Simulation summary

PET-OMAD-S (machine-learned potential) run on hexagonal ZnMgGe (P6_3/mmc, no. 194) finished: formation energy from the elements = -0.1 eV/atom
BEEF-vdW run on rhombohedral ordered Ga0.25Al0.75N (R3m, no. 160), (0001) in-plane biaxial strain of -1% finished: computed Eg (direct) = 3.119 eV; vs measured: Ga0.25Al0.75N (alloy, wurtzite, P63mc): band gap 5.25 eV (film, 300 K, deep-UV photoluminescence)
PBEsol run on LaBiIn2O6 (Pmn21), -1% biaxial strain in the (010) plane finished: median photon energy of the optical transitions = 6.397 eV, strain energy = 1.942 meV atom⁻¹, average in-plane stress (σxx + σyy)/2 (tensile > 0) = -2.061 GPa
r2SCAN+rVV10 run on YBi3 (Pmm2) finished: unscreened free-carrier plasma energy ħω_p = 2.04 eV, minimum principal-axis bare plasma energy ħω_p,min = 1.32 eV, first (lowest) plasmon energy = 13.81 eV, −Re(ε)/Im(ε) at a wavelength of 633 nm = 0.08, percentage of solar radiation absorbed by an opaque slab = 39 %, VLT (10 nm film) = 16 %